tetragonal Ba1 Pt2 Y1 (No. 123), (1 1 0) surface plane, t$_{film}$ = 10.1 Å
functional: HSE12
work function Φ: 2.41 eV

orthorhombic Cl1 Se2 U1 (No. 63)
functional: HSE
calculated band gap E$_g$: 0.00 eV

orthorhombic Ag1 C5 Cs2 N5 S5 Zn1 (No. 31)
functional: r²SCAN
elastic shear modulus: 5.7 GPa
modulus of elasticity: 14.7 GPa
Poisson's ratio (μ): 0.30
density: 2.80 g/cm^3
bulk modulus B: 11.7 GPa
universal anisotropy: 0.24

monoclinic As1 Cd1 Ge1 P1 (No. 9), point defect In$_{\mathrm{Cd}}$, Δμ at the growth limit of lowest defect ΔH$_f$
functional: r²SCAN with HSE06 band edges
remark: further charges may be stable
defect formation energy of the +1 charge state for E$_F$ at the valence band edge: -0.29 eV
defect formation energy of the 0 charge state for E$_F$ at the valence band edge: 0.73 eV

cubic F12 Mg3 Pb1 Rb4 (No. 229)
functional: r²SCAN
main component V$_{zz}$ of the EFG tensor at Rb: 3.98 ×10²¹ V/m²
electric field gradient asymmetry η at the rubidium nucleus: 0.00
Rb quadrupolar coupling magnitude: 12.8 MHz
max. NQR freq. (Rb): 6.42 MHz
main component V$_{zz}$ of the EFG tensor at Pb: 0.00 ×10²¹ V/m²
main component V$_{zz}$ of the EFG tensor at Mg: -2.51 ×10²¹ V/m²

monoclinic Cd1 Cl5 Fe1 Tl1 (No. 15)
functional: r²SCAN+U+rVV10 shifted to the HSE06 gap
long-wavelength limit of the optical refractive index n$_∞$: 1.86
ion-clamped dielectric constant: 3.47
n at 589 nm: 1.91
zero-frequency electronic birefringence Δn(0): 0.031
589 nm birefringence: 0.034
reciprocal dispersive power: 28

monoclinic Se3 Zr2 (No. 12)
functional: r²SCAN
net magnetic moment μ: 0.00 μB/atom

RhSF (P3m1), F on S's site
functional: r²SCAN+rVV10 with HSE06 band edges
trap level E$_t$ − E$_v$ (+/0): 0.99 eV
trap depth E$_c$ − E$_t$ (+/0): 1.06 eV
trap level E$_t$ − E$_v$ (0/−): 1.41 eV
trap depth E$_c$ − E$_t$ (0/−): 0.64 eV

zinc-blende cadmium telluride (No. 216), +3% uniaxial strain parallel to [001]
functional: GGA-PBEsol
remark: without LO-TO splitting
maximum zone-center phonon frequency (no LO-TO splitting): 142 1/cm
measured: unstrained CdTe (F-43m): highest zone-centre phonon 141 cm⁻¹ (Raman scattering)

orthorhombic Mo1 Pd1 Pt1 (No. 65)
functional: GGA-PBEsol
incompressibility: 259 GPa

tetragonal Ca1 Ga4 (No. 139)
functional: r²SCAN
imaginary dielectric function ε$_2$ (interband only) at 0.5 eV: 48
imaginary dielectric function ε$_2$ (interband only) at 0.75 eV: 22
imaginary dielectric function ε$_2$ (interband only) at 1 eV: 17
imaginary dielectric function ε$_2$ (interband only) at 1.25 eV: 16
imaginary dielectric function ε$_2$ (interband only) at 1.5 eV: 23
imaginary dielectric function ε$_2$ (interband only) at 2 eV: 31

tetragonal Au1 Sr2 Zn7 (No. 115)
functional: r²SCAN
imaginary dielectric function ε$_2$ (interband only) at 3 eV: 5.1
imaginary dielectric function ε$_2$ (interband only) at 5 eV: 4.9

cubic Co1 Cr1 Ge1 Mn1 (No. 216)
functional: r²SCAN
3d-projected electron count per Cr site in the occupied bands: 5.1
centre of gravity of the occupied Cr 3d states with respect to the Fermi energy: -2.12 eV
3d-projected electron count per Mn site in the occupied bands: 5.9
centre of gravity of the occupied Mn 3d states with respect to the Fermi energy: -2.46 eV
3d-projected electron count per Co site in the occupied bands: 7.9
centre of gravity of the occupied Co 3d states with respect to the Fermi energy: -2.33 eV

Zr2InBi2 (P4/mbm)
functional: r²SCAN+rVV10
centre of gravity of the occupied Bi 6s states with respect to the Fermi energy: -11.27 eV
6p-projected electron count per Bi site in the occupied bands: 3.4
centre of gravity of the occupied Bi 6p states with respect to the Fermi energy: -2.95 eV

fcc Pt (110)/orthorhombic LaFeO$_3$ (100) junction
functional: r²SCAN+rVV10
remark: this method failed a lab check: work of separation
work of separation per unit area: 1.98 J/m²

orthorhombic Cd1 Ge2 K2 O6 (No. 20)
functional: r²SCAN
formation energy per atom: -1.81 eV atom⁻¹

monoclinic C9 Sc4 V6 (No. 12), (0 0 1) surface plane
functional: r²SCAN
surface formation energy: 1.67 J/m²

RbTl2PbBr5 (Immm)
functional: r²SCAN+rVV10
E$_{hull}$: 103 meV/atom
energy of cohesion: 2.91 eV atom⁻¹
density: 5.10 g/cm^3
energy of formation including the spin-orbit interaction: -1.063 eV atom⁻¹

orthorhombic Au4 In1 Sn3 (No. 25), using the Au$_4$AgSn$_3$ cell parameters
functional: r²SCAN
mean NN distance: 2.825 Å
average nearest-neighbor distance at the 6-coordinate In site: 2.836 Å

cubic Ce1 O6 Ra2 U1 (No. 225)
functional: r²SCAN+U
electron effective mass: 3.40 m0

monoclinic Mn4 Ni1 O8 (No. 12), (1 0 0) surface plane, terminated by 2 O over Mn, from the bulk band edges
functional: r²SCAN+U
surface electron affinity χ: 5.05 eV

tetragonal Cu1 Ru2 Ta1 (No. 119), using the TaRu$_2$Pt cell parameters
functional: r²SCAN
intraband plasma frequency ω$_p$ (E ∥ c): 3.949 eV
(ρλ)_avg over directions: 12.82 10⁻¹⁶ Ω m²
resistivity–mean free path product in the basal plane: 12.65 10⁻¹⁶ Ω m²
ρ × λ parallel to the c axis: 13.19 10⁻¹⁶ Ω m²

Pm-3m YPt3(110) on I41md NbP(101)
functional: r²SCAN+rVV10
work of separation per unit area: 3.97 J/m²
shortest distance across the interface: 2.20 Å
ΔΦ (YPt$_3$ relative to NbP): 0.374 eV

TiO$_2$ (100) [P4$_2$/mnm]/rhombohedral Sr$_2$NBr (10$\bar{1}$1) junction
functional: r²SCAN+rVV10
work of separation per unit area: 0.70 J/m²
shortest distance across the interface: 2.60 Å
interface dipole potential: 1.93 eV